DFT results

BaAlGe in P6$_3$/mmc
functional: r²SCAN
enthalpy of formation: -0.58 eV/atom

YInO$_3$ in P6$_3$/mmc
functional: r²SCAN
second-order elastic constant C$_{11}$: 251 GPa
second-order elastic constant C$_{12}$: 134 GPa
second-order elastic constant C$_{13}$: 114 GPa
second-order elastic constant C$_{33}$: 213 GPa
second-order elastic constant C$_{44}$: 71.7 GPa

Sr2CuCrO3S in P4/nmm
functional: r2SCAN + SOC
local orbital moment on Cr for spin quantisation along the c axis: -0.023 μB
Cr orbital moment for magnetization along [1 $\bar{1}$ 0]: -0.027 μB

Nb2Ir2GaSb in I-42d, Te on Sb's site, in the growth that favours it most
functional: r2SCAN with HSE06 band edges
remark: further charges may be stable
energy of defect formation with the Fermi level at the gap centre: 0.11 eV

Hf$_3$GaO(130) in Cmcm
functional: PBEsol
surface energy σ: 1.68 J m-2

cubic magnesium aluminate (100)/tetragonal barium titanate (100) interface, lattice match 2
functional: r2SCAN+rVV10
shortest film–substrate distance: 1.77 Å

TaTi$_2$Al$_4$ in I4/mmm
functional: PET-MAD-S 1.6 (machine-learned potential)
stiffness matrix element C44: 75.46 GPa
ν$_{VRH}$: 0.234
isotropic aggregate V$_P$: 6.252 km s⁻¹
shear sound speed (polycrystalline): 3.684 km s⁻¹
Debye temperature from elastic constants: 481.7 K

SrCu$_3$Ga$_2$ in P6/mmm
functional: r²SCAN
PDOS(E$_F$) of strontium 4d orbitals per eV per atom of Sr: 0.97
PDOS(E$_F$) of copper 3d orbitals per eV per atom of Cu: 0.10
PDOS(E$_F$) of gallium 4s orbitals per eV per atom of Ga: 0.077
PDOS(E$_F$) of gallium 4p orbitals per eV per atom of Ga: 0.49

BiCoPdO$_6$ in P$\bar{3}$1c
functional: r2SCAN+U
nearest-neighbour Co–O distance: 1.89 Å
nearest-neighbour Pd–O distance: 1.97 Å
nearest-neighbour Bi–O distance: 2.17 Å

TiCrRhAl in F-43m
functional: r²SCAN
wavelength of the reflectance dip: 420 nm
R$_{min}$ at the reflectivity dip: 49 %

Pb$_2$Br$_3$F in C2/m
functional: r2SCAN+rVV10
V/N: 29.6 A^3/atom

MoSi2-type Ti$_2$Pd in I4/mmm, -2.25% uniaxial deformation along [100]
functional: PBEsol
lowest ω$_{opt}$(Γ) (< 0 if imaginary): 157.7 cm^-1

tetragonal barium tritelluride (001) on an orthorhombic iron diphosphide (101) substrate
functional: r2SCAN+rVV10 with HSE06 band edges
E$_v$(BaTe$_3$) - E$_v$(FeP$_2$): -0.17 eV
E$_c$(BaTe$_3$) - E$_c$(FeP$_2$): -0.40 eV

chalcopyrite silver aluminum telluride (110) on a tetragonal silver indium selenide (110) substrate
functional: r2SCAN+rVV10
remark: not checked against measurements
E$_v$(AgAlTe$_2$) - E$_v$(AgInSe$_2$): 0.31 eV
E$_c$(AgAlTe$_2$) - E$_c$(AgInSe$_2$): 1.55 eV

Cu$_2$HgGeSe$_3$Te in Ama2
functional: vdW-DF-C09
remark: doubtful: it includes the strain energy of another functional's geometry
enthalpy of formation: -0.10 eV/atom

La3Co2Ge4 in C2/m, (010) surface, 6.2 Å film
functional: PBEsol
surface energy σ: 1.37 J m-2

strontium cobalt molybdenum oxide Sr2CoMoO6 in P-1, #2
functional: r2SCAN+U
energy above the hull (EAH): 0.0 meV per atom
ρ: 5.71 g/cm³

RbNaMgP$_2$O$_7$ in Cmc2$_1$
functional: r²SCAN
energy above the hull (EAH): 6 meV per atom
E$_{coh}$: 5.13 eV/atom
ρ: 2.75 g/cm³

alpha-PbO, +1.5% uniaxial deformation along [001]
functional: rev-vdW-DF2
V/N: 20.7 A^3/atom
observed: unstrained PbO (P4/nmm): volume 19.88 Å³/atom (300 K, diffraction)

FrLaS$_2$ in R$\bar{3}$m
functional: r2SCAN+rVV10
mean Bader charge on francium atoms: 0.79 e
mean Bader charge on lanthanum atoms: 1.93 e
mean Bader charge on sulfur atoms: -1.36 e

CaPS$_4$ in P$\bar{1}$
functional: r2SCAN+rVV10
enthalpy of formation: -0.97 eV/atom

RbCuHg$_2$I$_6$ in P1
functional: r2SCAN+rVV10
enthalpy of formation: -0.55 eV/atom

cubic lanthanum monotelluride (100)/cubic gallium nitride (100) interface
functional: r2SCAN+rVV10
shortest film–substrate distance: 2.20 Å
potential step due to the interface dipole: -4.75 eV

Rb$_2$Cu(H$_2$P$_2$O$_7$)$_2$·2H$_2$O in P$\bar{1}$
functional: HSE06
highest Cu on-site moment magnitude within atom-centered spheres: 0.81 μB